compound	space group	case	functional	remark	result	observed
Co₂PdSe₄	Fd3̄m, cubic	-	DFT (r2SCAN)	-	(V_xx − V_yy)/V_zz at the Se site 0.00	-
ZrCl	P-3m1	-	r2SCAN+rVV10	-	absorptive part of the interband relative permittivity at 0.5 eV 7.9; absorptive part of the interband relative permittivity at 0.75 eV 6.5; absorptive part of the interband relative permittivity at 1 eV 11; absorptive part of the interband relative permittivity at 1.25 eV 17; absorptive part of the interband relative permittivity at 1.5 eV 11; absorptive part of the interband relative permittivity at 2 eV 15	-
MgTi₄Rh₅	P4/mmm, tetragonal	-	DFT (r2SCAN)	-	formation energy from the elements -0.8 eV atom⁻¹	-
K₂Fe₂O(BO₃)₂	P321, trigonal	-	r2SCAN+U	-	bulk modulus B_0 48 GPa	-
Ge–Si₀.₆₂₅Ge₀.₂₅Sn₀.₁₂₅ heterointerface (substrate: Ge(001))	-	-	HSE06 with spin–orbit coupling	-	valence band lineup (Ge measured from Si₀.₆₂₅Ge₀.₂₅Sn₀.₁₂₅) 0.291 eV; calculated band gap of Ge 0.716 eV; calculated band gap of Si₀.₆₂₅Ge₀.₂₅Sn₀.₁₂₅ 0.744 eV	-
cubic Ba2BiTaO6	Fm-3m	-	DFT (r2SCAN)	-	calculated band gap 3.0 eV	Ba2BiTaO6 (R-3): band gap 3.2 eV (film, 40 nm, optical absorption)
Ga4Al3N5As2	Cm	-	r2SCAN+D3(BJ)	-	DOS within ~0.4 eV of E_F 0.062 states/eV per atom	-
BaAg₂Bi₂	I4/mmm, tetragonal	-	r2SCAN+rVV10	-	average interband dielectric loss factor ε″ over the 800–2500 nm band 19	-
C₁₆H₁₆S₂	P2₁/c, monoclinic	-	hybrid DFT (HSE06)	-	calculated smallest direct band-gap energy E_g,dir 3.35 eV; calculated electronic band gap E_g with SOC included 3.31 eV	-
SrCu₄Ga₂	I4/mcm, tetragonal	-	DFT (r2SCAN)	-	ρλ along the worst axis 16.9 ×10⁻¹⁶ Ω m²	-
amorphous Si₀.₅₁Al₀.₃La₀.₁₉O₀.₈₉₆N₀.₅₇₃	-	-	DFT (r2SCAN)	a learned potential made the glass	energy of formation (E_form) -2.360 eV atom⁻¹	-
Sr₆CaSn₃N₂	Cmmm, orthorhombic	-	DFT (r2SCAN)	-	λ at the reflectance dip 700 nm; reflectance at the dip 35 %	-
CoNb₂O₆	C2/m, monoclinic	-	r2SCAN+U	-	VB1–VB2 splitting in the spin channel of the VBM 0.13 eV	-
Ca₅Y₃Se₈	R3̄m, rhombohedral	-	r2SCAN+rVV10	-	colour parameter L* 31; CIELAB a* (+ red, − green) 0.00; yellowness (b*) -17; chroma in the CIE L*a*b* colour space 17	-
Ru₂SiO₇	P2₁, monoclinic	-	r2SCAN+rVV10	-	maximum local moment m_max 1.07 μ_B; magnetization 0.00 T	-
SrCa₂F₆	I4/mmm, tetragonal	-	DFT (r2SCAN)	-	ratio of bulk modulus to shear modulus 2.10; longitudinal acoustic velocity 6.14 km/s; speed of sound (transverse waves) 3.31 km/s; average elastic wave velocity v_m 3.70 km/s; Debye temperature (Θ_D) 454 K; κ_min 1.2 W m-1 K-1	-
CH₅ClNO₃PZn	P2₁/c, monoclinic	-	r2SCAN+rVV10	-	modulus of the zinc nuclear quadrupole coupling e²Qq/h 6.20 MHz; Zn NQR frequency ν_NQR (highest line) 1.69 MHz; principal component of the electric field gradient at the carbon site 4.02 ×10²¹ V/m²; (V_xx − V_yy)/V_zz at the C site 0.03; principal component of the electric field gradient at the phosphorus site 1.10 ×10²¹ V/m²; (V_xx − V_yy)/V_zz at the P site 0.56	-
Na3Tl5I8	R-3m	-	r2SCAN+rVV10	-	formation energy from the elements -1.0 eV atom⁻¹	-
HfRh₆Ga₅	Cmmm, orthorhombic	-	DFT (r2SCAN)	-	bulk modulus B_0 208 GPa	-
YNi₄Sb₂	P4₂/mnm, tetragonal	-	DFT (r2SCAN)	-	real permittivity ε′ at 633 nm -1.2; absorptive part ε_2 of the complex permittivity for 633 nm light 16	-
Mn5Ti(PO4)6	P1	-	r2SCAN+U	-	calculated derivative of the smallest direct gap with respect to ln V -0.05 eV; fractional change in magnetic moment per fractional change in volume 0.19; B 128 GPa	-
VNbO₄	P4̄2₁m, tetragonal	hydrogen atom occupying an oxygen lattice site (H(O)) (next to 2 Nb and 1 V), 6.25% H	DFT-PBEsol	-	DOS within ~0.4 eV of E_F 0.389 states/eV per atom; spin polarization near the Fermi level 53.65 %; total magnetic moment per cell 8.995 μ_B; largest atomic spin magnetic moment 1.806 μ_B	-
Na₂KPO₄	I4̄2m, tetragonal	-	r2SCAN0+SOC	-	calculated direct gap E_g,dir 7.489 eV	-
CsH2PO2	Pnma	-	hybrid DFT (HSE06)	-	calculated band gap 6.8 eV	-
Ba(O₂)F₃	P1̄, triclinic	-	r2SCAN+rVV10 and HSE06	-	frequency of the highest polar LO mode 1672 cm-1	-
Sr₂Ni₄AlGe₃	P4̄m2, tetragonal	-	DFT (r2SCAN)	-	intensity reflection coefficient at 450 nm 41 %; intensity reflection coefficient at 550 nm 56 %; intensity reflection coefficient at 633 nm 62 %; intensity reflection coefficient at 650 nm 62 %	-
amorphous Si₄₀N₄₀O₂₀	-	copper atom occupying a silicon site (Cu(Si)), mean over sites	hybrid DFT (HSE06)	this method failed its lab check in oxides; a learned potential made the glass	charge-state transition level (0/−) referenced to the VBM 0.89 eV; charge-state transition level (0/−) under the CBM 3.80 eV; charge-state transition level (−/2−) referenced to the VBM 2.01 eV; charge-state transition level (−/2−) under the CBM 2.68 eV	-
C₁₁H₁₁NO₄S	P1̄, triclinic	-	r2SCAN+rVV10 shifted to the HSE06 gap	-	photon energy at which the direct absorption coefficient reaches 1 μm⁻¹ 3.31 eV; calculated energy difference ΔE (absorption onset minus band gap) 0.04 eV; photon energy at which the direct absorption coefficient reaches 10 μm⁻¹ 3.41 eV; direct absorption coefficient at 589 nm 0.00 per μm; ideal PCE at 0.5 μm absorber thickness (direct transitions only) 2.2 %	-
EuC₂	C2/c, monoclinic	-	HSE12s	-	net magnetic moment μ 2.3 μ_B/atom	EuC2 (I4/mmm): saturation moment per atom 2.333 μB (magnetization)
Cu₃(CO₃)₂(OH)₂	P2₁/c, monoclinic	-	DFT (r2SCAN)	-	Cu phonon band center 209 cm-1; H phonon band center 1708 cm-1; C phonon band center 998 cm-1; O phonon band center 515 cm-1	-
Zr₂Pd₃Pt₃	Pmmm, orthorhombic	-	DFT (r2SCAN)	-	C44 115 GPa; C55 122 GPa; C66 109 GPa	-
BaFeAsO	P4/nmm, tetragonal	-	DFT (r2SCAN)	-	colour parameter L* 53; CIELAB a* (+ red, − green) 7; yellowness (b*) -10; chroma in the CIE L*a*b* colour space 13	-